{"compound": "terbium mercury oxide Tb2HgO4", "space_group": "C2/m, no. 12", "method": "r2SCANh", "remark": "4f levels left out", "calculated lowest direct bandgap [eV]": 3.64}
{"compound": "calcium zinc nitride Ca2ZnN2", "space_group": "C2/m, no. 12", "method": "r²SCAN", "calculated lowest direct bandgap [eV]": 0.80, "experiment": "Ca2ZnN2 (crystalline Ca2ZnN2, I4/mmm): smallest direct gap = 1.9 eV (powder)"}